Simulation summary

Formula  Symmetry  System  measured  Functional  Remark  ΔH_f [eV atom⁻¹]
tin monophosphide (SnP)  No. 12  -  -  SCAN+rVV10  -  0.1
nickel aluminum germanide Ni₄AlGe₃  No. 8  -  -  r²SCAN  -  -0.3
2H-tungsten disulfide  No. 194  -  formation enthalpy -259.4 kJ/mol (hexagonal, 298 K)  r2SCAN+rVV10  -  -0.9
LaCuPdIn intermetallic  No. 160  -  -  HSE06  doubtful: it includes the strain energy of another functional's geometry  -0.6
HgCP2  P21/c  -  -  rVV10  -  0.6
lithium hydrogen sulfate (LiHSO₄)  No. 14  -  formation enthalpy -1143 kJ/mol, or -1.692 eV/atom  r2SCAN+rVV10  -  -1.7
K₂Na₂SeTe  No. 99  -  -  LDA  -  -1.2
Zr₃CP  No. 63  -  -  GGA-PBEsol  -  -1.2
tantalum tungsten titanium carbide TaWTi₃C₅  No. 160  -  -  r²SCAN  -  -0.8
CuInTc2O6  R3  -  -  r2SCAN+U  -  -1.5
tin tantalum nitride SnTaN₂  No. 194  -  -  r²SCAN  -  -0.5
Al4SnBi2Te  I-42m  -  -  r2SCAN+rVV10  -  -0.1
LaScAsTe  R3m  -  -  vdW-DF-C09  -  -1.5
Cu₂CdGeTeSe₃  No. 8  -  -  r2SCAN+rVV10  -  -0.3
ZnCm2(SO4)2(TeO3)2  P-1  -  -  r²SCAN  -  -2.0
cesium lead fluoride Cs₂PbF₅  No. 71  -  -  r²SCAN  -  -2.6
MnNi₃Ga₂ intermetallic  No. 164  -  -  r²SCAN  -  -0.4
barium calcium gallium silicide BaCaGa₂Si₂  No. 194  -  -  r²SCAN  -  -0.5
scandium tantalum carbide ScTa₂C₃  No. 160  -  -  r²SCAN  -  -0.6
Ni₂GaAl intermetallic  No. 123  -  -  GGA-PBEsol  -  -0.5
V₂RuPt intermetallic  No. 47  m/n superlattice, m = 3, n = 3  -  SevenNet-l3i5 (machine-learned potential)  -  -0.3
CoIr intermetallic  No. 10  -  -  r²SCAN  -  0.1
Y₃Sc₂Mg₂ intermetallic  No. 65  -  -  r²SCAN  -  0.0
chromium cobalt nickel boride Cr₄CoNiB₄  No. 59  m/n superlattice, m = 2, n = 2  -  GGA-PBEsol  -  -0.4
LiPF6  Fm-3m  -  LiPF6 (R-3): formation enthalpy -2296 kJ/mol, or -2.975 eV/atom (298.15 K)  RPA@r2SCAN  -  -2.8
WIr₂Ga intermetallic  No. 123  -  -  r²SCAN  -  -0.4
CaV₂O₆·4H₂O  No. 2  -  -  r²SCAN  -  -1.8
hafnium nickel zinc nitride Hf₂NiZnN  No. 129  -  -  r²SCAN  -  -0.9
potassium mercury arsenide KHgAs  No. 194  -  -  r2SCAN+rVV10  -  -0.5
PdPtCu₁₄ intermetallic  No. 38  -  -  r²SCAN  -  0.0
neodymium telluride Nd₃Te₄  No. 220  -  -  PBE+D3  -  -1.5
MgAl2TiO6  P63mc  -  -  r²SCAN  -  -3.3